Experimental results

As measured, C10H8AgClN2 (C2/c, 88 atoms per cell, 298 K, diffraction) is found to have a conventional cell volume of 915.3 Å³. As measured, BaFe2Se4 (I4/m, Z = 2, 295 K, powder X-ray diffraction) is found to have a conventional cell volume of 352.9 Å³. As measured, NaMnAs (P4/nmm, 6 atoms per cell, diffraction) is found to have a conventional cell volume of 125.2 Å³. Na2Ca2Ta3O10 (I4/mmm, 34 atoms per cell, diffraction) was studied experimentally, and its conventional cell volume equals 433 Å³.